Q: What does PBEsol+DMFT give for CaNi4Si6 (I-42m, tetragonal)?
A: The electronic heat capacity coefficient γ is 10.20 mJ/(mol K²).

Task: estimate the r²SCAN result for Ti6AsN4 (Cmcm, orthorhombic).
Answer: energy above hull 49 meV/atom, cohesive energy 6.20 eV/atom, states at Fermi level 0.49 per eV per atom, unenhanced Sommerfeld coefficient 12.8 mJ/(mol K²) and density 5.61 g/cm³

Task: estimate the r²SCAN result for La3Ga5SiO14 (P3).
Answer: vibrational entropy (50 K) 41 J/(mol K), vibrational entropy (100 K) 136 J/(mol K), vibrational entropy (200 K) 324 J/(mol K), vibrational entropy (298 K) 481 J/(mol K), vibrational entropy (600 K) 821 J/(mol K) and vibrational entropy (1000 K) 1099 J/(mol K)

Task: estimate the r²SCAN result for Au3Zn with silver occupying 5 out of 24 gold sites.
Answer: volume change on forming from the elements -0.904 %, heat of formation -0.148 eV/atom and energy above competing phases -0.0103 eV/atom

Q: What does r²SCAN give for Mg2Pt2In (Immm, orthorhombic)?
A: The energy above hull is 46 meV/atom, the cohesive energy is 4.17 eV/atom, the states at Fermi level is 0.28 per eV per atom, the unenhanced Sommerfeld coefficient is 3.35 mJ/(mol K²), the density is 9.97 g/cm³ and the formation energy with spin-orbit coupling is -0.707 eV/atom.

Q: What does PBEsol+DMFT give for Ti3Sn (Pm-3m, cubic)?
A: The electronic heat capacity coefficient γ is 18.464 mJ/(mol K²).

Q: What does PBEsol+DMFT give for a sheet of CoSe?
A: The electronic heat capacity coefficient γ is 5.986 mJ/(mol K²).

Task: estimate the PBEsol+DMFT result for Ni8Al2P (Immm).
Answer: electronic heat capacity coefficient γ 20.77 mJ/(mol K²)

Q: What does r2SCAN+rVV10 give for Pr4Bi3 (I-43d, cubic)?
A: The energy above hull is 23 meV/atom, the states at Fermi level is 0.84 per eV per atom, the unenhanced Sommerfeld coefficient is 13.86 mJ/(mol K²), the density is 8.61 g/cm³, the net moment without 4f moments is 2.37 μB per formula unit and the formation energy with spin-orbit coupling is -1.032 eV/atom.

Q: What does r2SCAN+U give for quadruple perovskite PrCu3Mn4O12 (Im-3, cubic)?
A: The energy above hull is 3 meV/atom, the states at Fermi level is 0.17 per eV per atom, the unenhanced Sommerfeld coefficient is 8.2 mJ/(mol K²), the density is 6.33 g/cm³ and the net moment without 4f moments is 10.00 μB per formula unit.

Task: estimate the GGA-PBEsol result for PtCd3 (P4/mmm, tetragonal).
Answer: lowest optical phonon at the zone centre (negative if imaginary) 51.43 cm⁻¹, mean linear thermal expansion coefficient at 300 K 19.75 10⁻⁶/K, heat capacity at constant pressure at 300 K 103.00 J/(mol K) and entropy at 298.15 K 187.16 J/(mol K)

Q: What does PBEsol+DMFT give for YFe2Si2 (Fmmm)?
A: The electronic heat capacity coefficient γ is 14.285 mJ/(mol K²).

Q: What does r²SCAN give for La2AsS (P4/mmm, tetragonal)?
A: The lowest optical phonon at the zone centre (negative if imaginary) is 85.70 cm⁻¹, the mean linear thermal expansion coefficient at 300 K is 9.422 10⁻⁶/K, the thermal expansion coefficient across the c axis at 300 K is 10.24 10⁻⁶/K, the thermal expansion coefficient along the c axis at 300 K is 7.787 10⁻⁶/K, the mean Grüneisen parameter at 300 K is 1.494 and the heat capacity at constant pressure at 300 K is 97.68 J/(mol K).

Q: What does r²SCAN give for CoNi5Pt6 (Cmmm, orthorhombic)?
A: The energy above hull is 0.0 meV/atom, the cohesive energy is 5.31 eV/atom, the states at Fermi level is 0.89 per eV per atom, the unenhanced Sommerfeld coefficient is 25.1 mJ/(mol K²), the density is 15.99 g/cm³ and the formation energy with spin-orbit coupling is -0.129 eV/atom.

Q: What does r²SCAN give for Ag3In with aluminum occupying 2 out of 5 indium sites?
A: The volume change on forming from the elements is -4.45 %, the heat of formation is -0.0283 eV/atom and the energy above competing phases is 0.0039 eV/atom.

Task: estimate the GGA-PBEsol result for β-TeO3.
Answer: entropy at 298.15 K 66.64 J/(mol K)
Measurements on TeO3 (R-3c) find a standard entropy of 63.48 J/(mol K) (298 K).

Task: estimate the r²SCAN result for Ti3TlN (Pm-3m, cubic).
Answer: energy above hull 37 meV/atom, cohesive energy 5.05 eV/atom, states at Fermi level 0.43 per eV per atom, unenhanced Sommerfeld coefficient 5.05 mJ/(mol K²), density 8.07 g/cm³ and formation energy with spin-orbit coupling -0.890 eV/atom

Q: What does PET-OMAD-S (machine-learned potential) give for scheelite-type BaMoO4 (I41/a, tetragonal)?
A: The lowest optical phonon at the zone centre (negative if imaginary) is 73.72 cm⁻¹, the mean linear thermal expansion coefficient at 300 K is 14.01 10⁻⁶/K, the mean Grüneisen parameter at 300 K is 1.266, the heat capacity at constant pressure at 300 K is 119.16 J/(mol K) and the entropy at 298.15 K is 153.78 J/(mol K).
When BaMoO4 (I41/a) is measured, the linear thermal expansion coefficient is 8.53 10⁻⁶/K (powder, 298 to 1273 K, high-temperature X-ray diffraction), the heat capacity is 114.7 J/(mol K) (298 K) and the standard entropy is 152.6 J/(mol K) (298.15 K, authors' earlier low-temperature heat capacity).

Task: estimate the PBEsol+DMFT result for Ta4Co7Ag (R-3m, rhombohedral) (-3% uniaxial strain along [1-100], other dimensions held).
Answer: electronic heat capacity coefficient γ 48.66 mJ/(mol K²)

Q: What does r²SCAN give for SrAu4In6 (I-42m)?
A: The energy above hull is 115 meV/atom, the cohesive energy is 3.06 eV/atom, the states at Fermi level is 0.42 per eV per atom, the unenhanced Sommerfeld coefficient is 10.8 mJ/(mol K²), the density is 9.33 g/cm³ and the formation energy with spin-orbit coupling is -0.358 eV/atom.

Q: What does r2SCAN+rVV10 give for GaV2Te4 (C2/m)?
A: The energy above hull is 105 meV/atom, the cohesive energy is 3.70 eV/atom, the states at Fermi level is 0.34 per eV per atom, the unenhanced Sommerfeld coefficient is 5.60 mJ/(mol K²), the density is 6.31 g/cm³ and the formation energy with spin-orbit coupling is -0.425 eV/atom.

Q: What does PET-OMat, harmonic, on a structure that the potential relaxed and DFT didn't give for CuFeHf2O6 (P21/c, monoclinic)?
A: The ratio of the lowest phonon gap's upper edge to its lower (1 if there is no gap) by a learned potential is 1, the zero-point energy by a learned potential is 62.8 meV per atom and the vibrational entropy at 298 K by a learned potential is 212 J/(mol K).

Task: estimate the r²SCAN result for Ca5LaGa6 (Cmmm, orthorhombic).
Answer: energy above hull 74 meV/atom, cohesive energy 3.12 eV/atom, states at Fermi level 0.48 per eV per atom, unenhanced Sommerfeld coefficient 13.6 mJ/(mol K²) and density 4.23 g/cm³

Q: What does r²SCAN give for YZr2Zn (P4mm)?
A: The energy above hull is 80 meV/atom, the cohesive energy is 4.36 eV/atom, the states at Fermi level is 0.84 per eV per atom, the unenhanced Sommerfeld coefficient is 7.92 mJ/(mol K²) and the density is 6.04 g/cm³.